{"formula": "BaBiPo₈", "sg": "R3̄m, No. 166", "xc": "r2SCAN+rVV10", "density [g/cm³]": 8.73, "energy above competing phases [meV/atom]": 125, "cohesive energy [eV/atom]": 2.74, "states at Fermi level [per eV per atom]": 0.34}
{"formula": "D022 Ga₃Nb", "case": "(001) plane strained biaxially by +1.5%", "xc": "PBEsol", "phonon-limited resistivity at 300 K [μΩ cm]": 25.9}
{"formula": "chalcopyrite Ga2PAs", "sg": "I-42d", "xc": "GFN1-xTB (tight binding)", "volume [Å³ per atom]": 23.2}
{"formula": "2H-S₂Sn", "case": "2D slab, number of layers: 2", "xc": "PBE+D3(BJ)", "cleavage energy [J/m²]": 0.34}
{"formula": "ZrPtAs", "sg": "P-62m", "case": "no spin", "xc": "r2SCAN+rVV10", "density [g/cm³]": 11.56, "cohesive energy [eV/atom]": 6.04, "states at Fermi level [per eV per atom]": 0.646}
{"formula": "ordered AlSb₀.₂₅As₀.₇₅", "sg": "P4̄2m, No. 111", "case": "Al_As× center (site 2 of 2), biaxial ε∥ = +1.5% on (001), 64 atoms/cell", "xc": "PBEsol", "remark": "doubtful: the moment doesn't fit the electron count, so bands are partly filled on this k-mesh", "net spin moment of the cell [μB]": 1.754, "largest spin moment on one atom [μB]": 0.200}
{"formula": "La₅ThTl₂", "sg": "P4/mmm, No. 123", "xc": "PBEsol", "calculated band gap [eV]": 0.00}
{"formula": "Ba₄Mo₅O₁₅", "sg": "P4/m, No. 83", "case": "wavelength: 555, thickness: 200", "xc": "PBEsol, from the optical spectrum", "plasma energy of the free electrons [eV]": 4.56}
{"formula": "NNbO", "sg": "I4₁md, No. 109", "xc": "r²SCAN", "electronic permittivity": 8.02}
{"formula": "BrCaFTe", "sg": "P4/nmm, No. 129", "xc": "r2SCAN+rVV10", "volume [Å³ per atom]": 23.8}
{"formula": "FeMnN₃Si", "sg": "C2, No. 5", "xc": "r²SCAN", "energy above competing phases [meV/atom]": 22}
{"formula": "Bi₂Br₄O₂Pt", "sg": "C2/m, No. 12", "xc": "HSE06", "calculated band gap [eV]": 2.22}
{"formula": "BeMgSe₂", "sg": "P3m1, No. 156", "xc": "PBEsol", "lowest optical phonon at the zone centre (negative if imaginary) [cm⁻¹]": 66.62, "mean lattice thermal conductivity at 300 K [W/(m K)]": 15.22, "lattice thermal conductivity across the c axis at 300 K [W/(m K)]": 16.73, "lattice thermal conductivity along the c axis at 300 K [W/(m K)]": 12.20, "mean lattice thermal conductivity at 300 K with a single isotope of each element [W/(m K)]": 16.47}
{"formula": "Hf₂LaS₆Tl", "sg": "Pmn2₁, No. 31", "xc": "r2SCAN+rVV10", "density [g/cm³]": 6.42, "energy above competing phases [meV/atom]": 53, "cohesive energy [eV/atom]": 5.61}
{"formula": "AlF₄Tl", "sg": "C2/c, No. 15", "xc": "PBEsol", "calculated band gap [eV]": 4.36}
{"formula": "wurtzite TeZn", "sg": "P6₃mc, No. 186", "case": "P = 6 GPa", "xc": "r²SCAN", "electron effective mass [electron masses]": 0.20, "lab value": "TeZn (F-43m) at ambient pressure: electron mass 0.13 m_e"}
{"formula": "BaCu₂Se₄Th", "sg": "C2/m, No. 12", "xc": "DD-r2SCANH with spin-orbit coupling", "excess of the least direct gap over the band gap by DD-r2SCANH [eV]": 0.27}
{"formula": "BBe₂CuS₄", "sg": "I4̄, No. 82", "case": "temperature: 600, bands: hse06, carriers: holes, doping: 19", "xc": "strained cells' stresses (r2SCAN)", "longitudinal modulus, as AMSET was given it [GPa]": 200}
{"formula": "Cl₂₁K₁₁Na₁₀", "sg": "Imm2, No. 44", "xc": "r2SCAN+rVV10", "static dielectric constant": 7.5}
{"formula": "LiNdSn₂", "sg": "Cmcm, No. 63", "xc": "r²SCAN", "remark": "4f moments left out", "magnetic moment [μB per atom]": 0.00}
{"formula": "NbO₄Pm", "sg": "C2/c, No. 15", "xc": "r²SCAN", "bulk modulus [GPa]": 133}
{"formula": "AgMgVO4", "sg": "R-3", "xc": "r²SCAN", "shear modulus [GPa]": 29, "Young's modulus [GPa]": 78}
{"formula": "Cl₄FInK₂", "sg": "P4/mmm, No. 123", "xc": "HSE06", "calculated band gap [eV]": 4.86}
{"formula": "Br₃NbRb", "sg": "P6₃/mmc, No. 194", "xc": "r2SCAN+rVV10", "density [g/cm³]": 4.65, "energy above competing phases [meV/atom]": 83, "cohesive energy [eV/atom]": 3.75}